r2SCAN predicts that V2B3 in Cmcm has a plasma energy (a) of 4.6 eV, a plasma energy (b) of 4.0 eV and a plasma energy (c) of 5.1 eV.
r²SCAN with HSE06 band edges gives v_In in corundum-type indium oxide (growth conditions most conducive to defect formation) (remark: further charges may be stable) a formation energy with Fermi level in mid gap of 5.79 eV.
r2SCAN predicts that Mg3Al in I4/mmm (spin-unpolarized) has a bulk modulus of 49 GPa.
r²SCAN with HSE06 band edges predicts that Se on Hg's site in HgBeSe2 in Pna21 has a unpaired electrons (charge +2) of 0.00, a unpaired electrons (charge +1) of 1, a unpaired electrons (charge 0) of 0.00 and a unpaired electrons (charge -2) of 0.00.
r2SCAN gives Hf11Ga10 in I4/mmm an interband ε2 (0.5 eV) of 50, an interband ε2 (0.75 eV) of 43, an interband ε2 (1 eV) of 37, an interband ε2 (1.25 eV) of 34, an interband ε2 (1.5 eV) of 30 and an interband ε2 (2 eV) of 23.
r²SCAN+rVV10 predicts that C18H10FeN6Ni in Pnnm has a formation energy of 0.19 eV/atom.
r2SCAN gives ZrPd5Pt6 in Immm a mean interband ε2 from 800 to 2500 nm of 66.
HSE06+BSE gives K2TlPO4 in Imm2 ((001) plane strained biaxially by -1.5%) a binding energy of the lowest direct exciton of 0.889 eV, an energy of the lowest bright exciton of 4.146 eV and a refractive index at 589 nm with excitons of 1.947.
PBEsol predicts that ScCuOTe in P4/nmm (remark: doubtful) has a static dielectric constant of 28.4.
r²SCAN with spin–orbit coupling predicts that electrons as charge carriers in potassium tetrafluoropalladate(II) (K2PdF4) in C2/m (remark: The electrons are so heavy that they may hop rather than move in bands, which the calculation assumes) has a highest power factor over relaxation time (300 K) of 14 ×10¹⁰ W/(m K² s), a highest power factor over relaxation time (600 K) of 14 ×10¹⁰ W/(m K² s) and a highest power factor over relaxation time (900 K) of 11 ×10¹⁰ W/(m K² s).
r²SCAN+rVV10 gives non-crystalline indium gallium tin hafnium oxide (Ga/(In+Ga+Sn+Hf) = 0.28, Sn/(In+Ga+Sn+Hf) = 0.12, Hf/(In+Ga+Sn+Hf) = 0.07) (remark: a learned potential made the glass) a density of 6.66 g/cm³.
As measured, VS2 (P-3m1) has a highest zone-centre phonon of 390 cm⁻¹ (powder, 5 K, far-infrared absorption in a CsI pellet). r2SCAN predicts that vanadium disulfide (VS2) in Pa-3 (remark: without LO-TO splitting) has a highest zone-center phonon frequency of 408 cm-1.
r2SCAN gives BaTiCuAs2 in I-4m2 a magnetisation of 0.085 T and a spin polarisation at Fermi level of 64 %.
r²SCAN with spin–orbit coupling gives electrons in SrCa5Se6 in C2/m a Seebeck coefficient at 900 K (doping 1e+18 per cm³) of -636 μV/K, a Seebeck coefficient at 900 K (doping 1e+19 per cm³) of -438 μV/K, a Seebeck coefficient at 900 K (doping 1e+20 per cm³) of -245 μV/K and a Seebeck coefficient at 900 K (doping 1e+21 per cm³) of -84 μV/K.
r2SCAN gives Sc5GaSi2 in I4/mcm a magnetisation of 0.025 T and a spin polarisation at Fermi level of -19 %.
r²SCAN+rVV10 predicts that Cmcm ZrSi(010) on I-4 Cu2ZnSnSe4(100) has a shortest distance across of 2.29 Å and an interface dipole of -0.09 eV.
r2SCAN gives RbRhSe2 in R-3m a mean electron effective mass of 0.35 m_e.
Experimentally, YTiGe (P4/nmm) has a volume of 20.85 Å³/atom (diffraction). r²SCAN+SOC predicts that YTiGe in P4/nmm has a volume of 21.0 Å³/atom.
r²SCAN+rVV10 predicts that non-crystalline niobium titanium oxide (Ti/(Nb+Ti) = 0.47) (remark: a learned potential made the glass) has a Cahill-Pohl minimum thermal conductivity at 300 K of 0.99 W/(m K), a Cahill-Pohl minimum thermal conductivity at high temperature of 1.1 W/(m K), a longitudinal speed of sound of 5.26 km/s and a transverse speed of sound of 2.90 km/s.
r²SCAN+rVV10 predicts that F-43m ZnTe(110) on Pn-3m Cu2O(110) has a shortest distance across of 1.99 Å.
HSE06 with spin–orbit coupling gives electrons as charge carriers in thallium carbonate (Tl2CO3) in C2/m a highest power factor over relaxation time (300 K) of 7.0 ×10¹⁰ W/(m K² s), a highest power factor over relaxation time (600 K) of 21 ×10¹⁰ W/(m K² s) and a highest power factor over relaxation time (900 K) of 37 ×10¹⁰ W/(m K² s).
r2SCAN gives Y3Rh2Cu in P-3m1 (remark: metallic, and in good metals electrons carry most of the heat) a bulk over shear modulus of 2.54, a longitudinal sound speed of 4.58 km/s, a transverse sound speed of 2.33 km/s, a mean sound speed of 2.61 km/s, a Debye temperature of 285 K and a minimum lattice thermal conductivity of 0.69 W/(m K).
r2SCAN gives SrHCl in P4/nmm a highest mode slope of 19.7 cm-1/GPa, a highest mode Gruneisen parameter of 0.86, a least Gruneisen parameter of modes from 50 cm-1 of 0.84 and a bulk modulus of 42 GPa.
r2SCAN gives MgZrPd in P-62m an elastic constant (C11) of 139 GPa, an elastic constant (C12) of 90.1 GPa, an elastic constant (C13) of 102 GPa, an elastic constant (C33) of 114 GPa and an elastic constant (C44) of 44.1 GPa.